Simulation summary

Compound; Space group; Case; Functional; Remark; Result; observed
Cs₂BeGeTe₄; C2/c, monoclinic; -; Boltzmann equation in r2SCAN+rVV10; -; "relative coherence contribution to the lattice thermal conductivity at room temperature (BTE, r2SCAN) 24.72 %; ratio of κ_L in the most conductive direction to that in the least conductive at room temperature (Boltzmann transport, r²SCAN) 2.53; κ_lat along the lowest-conductivity axis (T = 300 K, BTE, r²SCAN) 0.26 W/(m K); r2SCAN BTE mode-averaged phonon linewidth normalized by frequency at room temperature 2.82 %; direction-averaged lattice thermal conductivity κ_L at room temperature from dispersion-corrected r2SCAN 0.52 W/(m K)"; -
Cs₂MnCl₂F₂; I4/mmm, tetragonal; -; HSE06; -; calculated VBM–CBM gap 5.79 eV; -
SrAu2Si2; I4/mmm; -; r²SCAN; -; "(1/ρ)(dρ/dT) at room temperature 0.36 % per K; ρ(77 K) 3.0 μΩ·cm; resistivity of a 8 nm nanowire along the most favorable of the three axes at room temperature 27 μΩ·cm; current-weighted carrier mean free path ℓ (300 K) 9.0 nm; Drude relaxation time at room temperature 9.1 fs; electronic thermal conductivity κ_e at room temperature estimated using the Wiedemann-Franz law 44 W/(m K)"; -
Ti4Mn2In5; P2/m; -; r²SCAN; -; maximum sphere-projected spin moment 3.00 Bohr magnetons; -
Mg₂Rh₂Ge₃; C2/m, monoclinic; -; r²SCAN; -; "44 component of the elastic stiffness tensor in Voigt notation 66.5 GPa; 55 component of the elastic stiffness tensor in Voigt notation 55.6 GPa; 66 component of the elastic stiffness tensor in Voigt notation 38.5 GPa; 15 component of the elastic stiffness tensor in Voigt notation 10.2 GPa; 25 component of the elastic stiffness tensor in Voigt notation -2.2 GPa; 35 component of the elastic stiffness tensor in Voigt notation 32.4 GPa"; -
Na₄MgGe₂Se₆; C2, monoclinic; -; r²SCAN; -; "electron DOS mass m_de 1.4 m_0; conduction band effective density of states N_c at room temperature 4.2e+19 per cm³; ΔE to next CB 1.14 eV; hole effective mass 1.9 m_0; DOS effective mass m*_DOS (holes) 3.5 m_0; valence-band effective DOS at room temperature 1.6e+20 per cm³"; -
Y₆SnSe₃S₂; C2/m, monoclinic; -; HSE06; -; calculated band gap including spin-orbit coupling 0.00 eV; -
AlGa₂NAs₂; Imm2, orthorhombic; -; GGA-PBEsol; -; lowest optical phonon frequency at Γ (imaginary shown as negative) 63.69 1/cm; -
Hf₃FePd₁₂; P4/mmm, tetragonal; -; r²SCAN; -; heat of formation -0.71 eV atom⁻¹; -
ordered In₀.₇₅Al₀.₂₅P₀.₅As₀.₅; R3m, rhombohedral; -; MN12-SX; -; calculated minimum direct band gap 0.827 eV; -
CuGeS₃; P2₁/m, monoclinic; absolute temperature 300 K; r2SCAN+rVV10; "metallic, and in good metals electrons carry most of the heat; the lattice part leaves out scattering by electrons, so may be too high"; "κ_lat (a axis) 4.7 W/(m K); b-axis lattice thermal conductivity 13 W/(m K); lattice thermal conductivity along [001] 0.91 W/(m K)"; -
Cu₄TiS₄; I4̄2m, tetragonal; -; AMSET (on r2SCAN's bands); -; "electron drift mobility in the PV cell 111.3 cm²/Vs; hole mobility in the cell 54.8 cm²/Vs"; -
CaGaBi2; P4/mmm; -; r2SCAN+rVV10; -; "shortest Ca–Bi distance 3.36 Å; shortest Ga–Bi distance 3.36 Å"; -
Ge(100) with a Sb₂Se₃(101) overlayer, lattice match 4; -; -; r2SCAN+rVV10; -; "closest atomic contact across the interface 2.25 Å; interface dipole 1.03 eV"; -
S; P3221; -; PET-OMat-S+D3(BJ) (machine-learned potential); doubtful: it relaxed to a cell whose proportions differ from the given one's by over 8%; mean atomic volume 23.3 Å³ per atom; S (Fddd): volume = 25.76 Å³/atom (298 K, diffraction)
CuFeCl₄; P4̄2c, tetragonal; -; r2SCAN+U+rVV10; -; electron effective mass 11.00 m_0; -